Simulation summary

| Compound | Symmetry | Functional | Result | measured |
|---|---|---|---|---|
| Ag5Sc2F12 | C2/m | HSE06 | sizes of the largest moments within atomic spheres (Ag) 0.61 μB | - |
| orthorhombic bixbyite manganese(III) oxide | - | HSE06 | sizes of the largest moments within atomic spheres (Mn) 3.40 μB | ordered moment = 3.1 μB (for Mn, 2 K, neutron powder diffraction) |
| Br₈CoKMn₂ | P2/m, #10 | HSE06 | sizes of the largest moments within atomic spheres (Mn) 4.36 μB; sizes of the largest moments within atomic spheres (Co) 2.67 μB | - |
| Mn₂Na₂O₆Zn | C2/m, #12 | HSE06 | sizes of the largest moments within atomic spheres (Mn) 2.69 μB | - |
| CKLiMnO₇P | P2₁, #4 | HSE06 | sizes of the largest moments within atomic spheres (Mn) 3.30 μB | - |
| AuF₆Zn | P2₁/c, #14 | HSE06 | sizes of the largest moments within atomic spheres (Au) 0.43 μB; sizes of the largest moments within atomic spheres (F) 0.18 μB | - |
| BiIn₂O₆Sr | R3, #146 | HSE06 | sizes of the largest moments within atomic spheres (O) 0.19 μB; sizes of the largest moments within atomic spheres (Bi) 0.11 μB | - |
| Ge₂O₇V₂ | C2/c, #15 | HSE06 | sizes of the largest moments within atomic spheres (V) 1.46 μB | - |
| SrMg2NiF8 | Cmmm | HSE06 | sizes of the largest moments within atomic spheres (Ni) 1.77 μB | - |
| CoO₆Pd₂ | P-31m, #162 | HSE06 | sizes of the largest moments within atomic spheres (Co) 1.07 μB | - |
| AgCl₉Ni₂Rb₃ | P-3m1, #164 | HSE06 | sizes of the largest moments within atomic spheres (Ni) 1.62 μB; sizes of the largest moments within atomic spheres (Ag) 0.26 μB | - |
| I₆NpTi | P-31m, #162 | HSE06 | sizes of the largest moments within atomic spheres (Np) 3.83 μB; sizes of the largest moments within atomic spheres (Ti) 0.88 μB | - |
| Ca₂MnO₆Ti | P2₁/c, #14 | HSE06 | sizes of the largest moments within atomic spheres (Mn) 2.58 μB | - |
| cubic perovskite potassium manganese fluoride | - | HSE06 | sizes of the largest moments within atomic spheres (Mn) 4.24 μB | ordered moment = 5.1 μB (perovskite, for Mn, neutron diffraction) |
| B₇FFe₃O₁₃ boracite | - | HSE06 | sizes of the largest moments within atomic spheres (Fe) 3.48 μB | - |
| AgCrO4 | P21/c | HSE06 | sizes of the largest moments within atomic spheres (Ag) 0.49 μB | - |
| iron(III) tantalate | Pbcn, #60 | HSE06 | sizes of the largest moments within atomic spheres (Fe) 4.07 μB | FeTaO4 (P42/mnm): ordered moment = 2.96 μB (for Fe, 77 K) |
| Cr₂Fe₃O₂₄P₆V | P1, #1 | HSE06 | sizes of the largest moments within atomic spheres (Fe) 4.01 μB; sizes of the largest moments within atomic spheres (Cr) 2.54 μB; sizes of the largest moments within atomic spheres (V) 1.49 μB | - |
| monoclinic iron phosphate | - | HSE06 | sizes of the largest moments within atomic spheres (Fe) 3.94 μB; sizes of the largest moments within atomic spheres (O) 0.11 μB | FePO4 (Pnma): ordered moment = 4.15 μB (for Fe, at 2 K, by neutron diffraction, on a powder) |
| NbO₆SnYb₂ | C2/m, #12 | HSE06 | sizes of the largest moments within atomic spheres (Yb) 0.74 μB | - |
| Br₆LiMo | C2/m, #12 | HSE06 | sizes of the largest moments within atomic spheres (Mo) 0.83 μB | - |
| CrLi₄O₆Sc | C2, #5 | HSE06 | sizes of the largest moments within atomic spheres (Cr) 0.90 μB | - |
| I₆MnRbV | C2, #5 | HSE06 | sizes of the largest moments within atomic spheres (Mn) 4.61 μB; sizes of the largest moments within atomic spheres (V) 1.99 μB | - |
| O₆ReSr₃ | P2₁/c, #14 | HSE06 | sizes of the largest moments within atomic spheres (Re) 0.44 μB | - |